Simulation summary

Within r2SCAN with HSE06 band edges, V(Si) in ZnBeSi2As4 (space group I-4, #82) (on the 2b lattice site at 0, 0, 0.5) (remark: further charges may be stable) is found to have a double donor level (1+/2+) above E_v of 0.10 eV, a double donor level (1+/2+) below E_c of 1.66 eV, a donor level (0/1+) above E_v of 0.30 eV, a donor ionization energy (0/1+) of 1.46 eV, a transition level (2−/0) above E_v of 1.29 eV and a transition level (2−/0) below E_c of 0.47 eV.
Within PBEsol+DMFT, IrFe3Ti2Hf2 (space group P4mm, #99) (2:2 superlattice) is found to have a highest long-lived on-site d-electron moment in the paramagnetic (PM) phase of 0.435 μB, an instantaneous d-shell moment (maximum over sites) of 1.719 μB and an effective mass enhancement of 1.468.
BiOCl monolayer on a 1T-TaSe2 electrode was studied in r2SCAN+rVV10, where its work per unit area to rigidly separate the interface equals 0.230 J/m^2, its interlayer distance equals 3.281 angstrom and its work function Φ of the contact equals 4.830 eV.
Within r2SCAN, In4FeCa (space group Pmma, #51) is found to have a Bader partial charge averaged over Ca sites of 1.36 e, a Bader partial charge averaged over Fe sites of -0.26 e and a Bader partial charge averaged over In sites of -0.27 e.
The (Si(Hf)–F(O)) defect complex in ordered Hf0.5Zr0.5O2 (space group Pc, #7) (atomically ordered alloy) was studied in HSE06 (remark: some electrons of F_O–Si_Hf(-3) may be the host's own), where its metastable transition level (4−/3−) above E_v equals 5.58 eV and its metastable transition level (4−/3−) below E_c equals 0.00 eV.
Electron carriers in Zn2HgMg2Se5 (space group I-4m2, #119) was studied in r2SCAN with spin–orbit coupling, where its maximum power factor divided by relaxation time at 300 K equals 1.5 ×10¹⁰ W/(m K² s), its maximum power factor divided by relaxation time at 600 K equals 4.1 ×10¹⁰ W/(m K² s) and its maximum power factor divided by relaxation time at 900 K equals 6.8 ×10¹⁰ W/(m K² s).
Within r2SCAN, a neutral Hf vacancy in Hf2CuGe (space group P21/m) (site 2e at 0.2 0.25 0.43, Hf-rich) (remark: ends as Cu on Hf's site beside a vacancy of Cu) is found to have an E_f (unrelaxed) of 3.90 eV and a variation of the total magnetic moment of 0.0 μB.
InSBr (space group Pmmn, #59) was studied in HSE06, where its net magnetization equals 0.00 μB per atom.
As measured, CdAs2 (I4122) has an electronic permittivity of 10 (high-frequency reflectivity) and a size of the birefringence of 0.3 (at 10000 nm, optically positive, infrared dispersion of the refractive indices). Within r2SCAN+rVV10 shifted to the HSE06 gap, CdAs2 (space group P21/c, #14) is found to have a n_∞ of 3.34, an ε_∞ of 11.2, a refractive index at 589 nm of 3.71, a zero-frequency electronic birefringence Δn(0) of 0.460, a birefringence at a wavelength of 589 nm of 0.413 and a photon energy hν at the 1 per micron onset of direct absorption of 0.67 eV.
Within r2SCAN+rVV10, Au2Rb6OF (space group R-3m, #166) is found to have a formation energy per atom of -1.01 eV per atom.
Within optB86b-vdW, ordered Cd0.5Hg0.5Se (space group Cm, #8) is found to have a mean atomic volume of 29.5 A^3/atom.
AlAu3 (space group P4/mmm, #123) was studied in PET-MAD-S 1.6 (machine-learned potential), where its lowest ω_opt(Γ) (< 0 if imaginary) equals 12.78 cm^-1.
Ga5Au3Sc2 (space group Ibam, #72) was studied in r2SCAN, where its K_0 equals 107 GPa.
Mg3TiZr2 (space group P4/mmm, #123) was studied in PBEsol, where its K_0 equals 75 GPa.
CoBa3O5 (space group I4/mcm, #140) was studied in HSE06, where its formation energy per atom equals -2.22 eV per atom.
V(Se) in LaSrAsSe (space group R3m, #160) was studied in DD-RSH-CAM (remark: further charges may be stable), where its double donor level (1+/2+) above E_v equals 0.93 eV and its double donor level (1+/2+) below E_c equals 0.54 eV.
FeAcN3 (space group C2/m, #12) was studied in r2SCAN, where its spacing between the uppermost valence band and the next one of like spin equals 0.01 eV.
Pt2KTe3 (space group R-3m, #166) was studied in r2SCAN+rVV10, where its K_0 equals 31 GPa.
Within PBEsol, YBaTe2F (space group P4/mmm, #123) (remark: doubtful) is found to have a low-frequency dielectric constant of 24.9.
Within r2SCAN+rVV10, TiSi2 (010) (Cmcm) on top of tetragonal AlGaAs2 (001) [zincblende (100)] is found to have a minimum interfacial distance of 2.53 angstrom and an interface dipole Δ of -0.70 eV.
Within r2SCAN, Cu4NiSi2S7 (space group P1) is found to have an average phonon frequency of the Cu atoms of 122 cm^-1, an average phonon frequency of the Ni atoms of 165 cm^-1, an average phonon frequency of the Si atoms of 368 cm^-1 and an average phonon frequency of the S atoms of 287 cm^-1.
Within r2SCAN+rVV10, a neutral Ba vacancy in Ba4P3 (space group Pbam) (site 4g at 0.23 0.58 0, Ba-rich) is found to have an E_f (unrelaxed) of 4.60 eV and a variation of the total magnetic moment of 0.0 μB.
Au5Sr7 (space group C2/m, #12) was studied in r2SCAN, where its formation energy per atom equals -0.70 eV per atom.
Within r2SCAN+rVV10 with HSE06 band edges, Si on Al's site in GaAl3Sb4 (space group P-43m) is found to have a donor level (0/1+) above E_v of 1.11 eV and a donor ionization energy (0/1+) of 0.01 eV.